DFT results

According to r2SCAN, monoclinic CsRuP2O7 in C2 has a ΔE_hull of 53 meV atom⁻¹, a crystal binding energy relative to isolated atoms of 5.09 eV per atom and a ρ of 3.55 g/cm^3. At the r2SCAN level, Co6Zn3Si2Ge in Cmmm (-2% biaxial strain in the (001) plane) (remark: doubtful: two programs disagree under PBEsol) shows a maximum distance from Co to its first-shell neighbors of 2.729 Å. At the PBEsol level, tetragonal TiHf2Ga in P4/mmm shows a lowest zone-center optical phonon frequency (negative if imaginary) of 127.5 cm^-1, an e-ph resistivity at 300 K (I ∥ ab) of 33.62 μΩ cm, a phonon-induced electrical resistivity in the c direction at 300 K of 34.09 μΩ cm, an electron-phonon coupling strength λ of 0.419 and an electronic MFP λe (T = 300 K) of 4.009 nm. At the HSE06 level, the (110) tetragonal MgGa2SiAs4 surface in I-42m (outermost layer MgSiAs2, subsurface As, from the bulk band edges) shows a surface ionization potential (IP) of 5.34 eV. At the r2SCAN level, orthorhombic Re3Tc5OsGe in Amm2 shows a theoretical electronic band gap of 0.00 eV. According to PET-MAD-S 1.6 (machine-learned potential), Ba4N2FI in R-3m has an elastic stiffness c44 of 24.01 GPa, a Poisson's ratio (Voigt–Reuss–Hill average) of 0.267, a polycrystalline longitudinal sound velocity of 3.637 km s⁻¹, a vt (polycrystal) of 2.050 km s⁻¹ and a Debye temperature ΘD from the average sound velocity of 225.5 K. At the r2SCAN level, Gd3MnGaS7 in P63 shows an n-type DOS effective mass of 7.5 mₑ, a CB effective density of states at 300 K of 5.1e+20 per cm³, a splitting between the lowest CB and the next like-spin CB of 0.00 eV, an effective mass of a hole (m*h) of 4.8 mₑ, a valence-band density-of-states effective mass of 5.8 mₑ and a valence band effective density of states Nv at 300 K of 3.5e+20 per cm³. According to r2SCAN, LiBeSb in P63mc has a single-crystal elastic constant C11 of 133 GPa, a single-crystal elastic constant C12 of 30.7 GPa, a single-crystal elastic constant C13 of 17.8 GPa, a single-crystal elastic constant C33 of 127 GPa and a single-crystal elastic constant C44 of 47.0 GPa. According to r2SCAN, cubic TiFeRuGe in F-43m (remark: signs depend on the cell's orientation) has a piezoelectric strain constant d14 of 0.8 pC/N. According to r2SCAN, tetragonal HfZrNi2Cu2In2 in P-4m2 has an interband ε2 at 3 eV of 14 and an interband ε2 at 5 eV of 12. According to r2SCAN+rVV10, monoclinic Y6Te2Se in C2/m has a theoretical electronic band gap of 0.00 eV. In the lab, BN (P63/mmc) shows a density of 2.29 g/cm³ (hexagonal, specific gravity, displacement). In the lab, BN (hexagonal (h-BN), P63/mmc) shows a smallest direct gap of 6.45 eV (film, doped, 300 K, photocurrent excitation spectroscopy). According to HSE06+D3, hexagonal BN (boron nitride) in P63/mmc has a theoretical smallest valence-to-conduction band separation at the same k-point of 5.51 eV, a ρ of 2.17 g/cm^3 and an energy relative to the most stable decomposition products of 41 meV atom⁻¹. At the r2SCAN level, monoclinic Au4In2Bi in C2/c shows a formation energy of -0.11 eV per atom. According to r2SCAN, monoclinic Ca4CoNi2C5 in C2/m has an occupation n_3d per Co atom of 7.7, a Co 3d-band center vs. VBM (occupied states) of -2.01 eV, an occupation n_3d per Ni atom of 8.8, a Ni 3d-band center vs. VBM (occupied states) of -2.06 eV, an occupation n_2p per C atom of 3.5 and a C 2p-band center vs. VBM (occupied states) of -4.60 eV. At the r2SCAN level, monoclinic La3Au2Ge4 in C2/m shows a mean Bader basin volume V_Bader of La of 22.8 Å^3, a mean Bader basin volume V_Bader of Au of 26.7 Å^3 and a mean Bader basin volume V_Bader of Ge of 23.4 Å^3. At the r2SCAN with HSE06 band edges level, V on Lu's site in LaLuO3 in Pnma shows a ZPL of the conduction-band-to-defect transition (initial charge state +1) of 3.54 eV, a reorganisation energy λ for electron capture by a centre of charge +1 of 1.06 eV, an average vibrational quantum for electron capture by a centre of charge +1 of 69 meV, a lower bound on the electron–phonon coupling strength (Huang–Rhys S) for electron capture at defect charge +1 of 15.3, a classical energy barrier to non-radiative electron capture by the defect in charge state +1 of 1.44 eV and a luminescence band maximum for radiative capture of an electron by the defect with charge +1 of 2.48 eV.